Measured properties

| composition | unit-cell volume [Å³], experimental |
|---|---|
| Ba2MnSe3 (Pnma, Z = 4, diffraction) | 724 |
| Ti5Sb2Rh (I4/mcm, 32 atoms per cell, diffraction) | 584 |
| CrC5SO7 (Pna21, Z = 8, diffraction) | 1780 |
| LiErO2 (tetragonal, α-LiFeO2 type, I41/amd, 16 atoms per cell, X-ray diffraction) | 199 |
| CsNiF3 (P63/mmc, 10 atoms per cell, diffraction) | 176 |
| H4CSN2 (Pnma, Z = 4, diffraction) | 361 |
| CaCO3 (calcite, R-3c, hexagonal axes, 30 atoms per cell) | 368 |
| C12H12Cl4CuN2 (P-1, Z = 1, 273 K, diffraction) | 359 |
| CuSiO3 (R-3, hexagonal axes, Z = 18, diffraction) | 1400 |
| HgIn2S4 (spinel, Fd-3m, 56 atoms per cell) | 1270 |
| CsSb2PO8 (C2/m, Z = 8, diffraction) | 1530 |
| LiPd (Pm-3m, 2 atoms per cell, diffraction) | 26 |
| LiBeAs (P4/nmm, 6 atoms per cell, diffraction) | 87 |
| NH6SiBC2Cl2 (R3c, hexagonal axes, Z = 18, diffraction) | 3200 |
| Pd2MnGe (L2_1, Fm-3m, 16 atoms per cell, partially disordered) | 236 |
| YLiF4 (scheelite type, I41/a, Z = 4) | 288 |